With DFT (r2SCAN), we obtain for CsVN<sub>2</sub> in Cmce a V/N of 20.6 Å³/atom.
Calculations on Cu<sub>7</sub>As in Pmmn with r2SCAN+rVV10 yield a V/N of 12.5 Å³/atom.
With DFT (r2SCAN), we obtain for MgTiN<sub>2</sub> in R-3m (under 1.5 GPa pressure) a V/N of 9.7 Å³/atom.
With EAM (force field), we obtain for Fe2Pd2Ni3 in C2/m a V/N of 12.4 Å³/atom.
With r2SCAN+rVV10, we obtain for Al<sub>3</sub>SbTe<sub>3</sub> in Pmn2<sub>1</sub> a V/N of 30.9 Å³/atom.
Calculations on tetragonal Fe<sub>2</sub>B with BEEF-vdW yield a V/N of 9.2 Å³/atom. As measured, it has a volume of 9.24 Å³/atom (diffraction).
With revPBE, we obtain for orthoferrite SmFeO<sub>3</sub> a V/N of 12.1 Å³/atom. As measured, it has a volume of 11.63 Å³/atom (diffraction).
Calculations on Ti<sub>3</sub>SiO<sub>8</sub> in P-42<sub>1</sub>m with r2SCAN+U yield a V/N of 9.8 Å³/atom.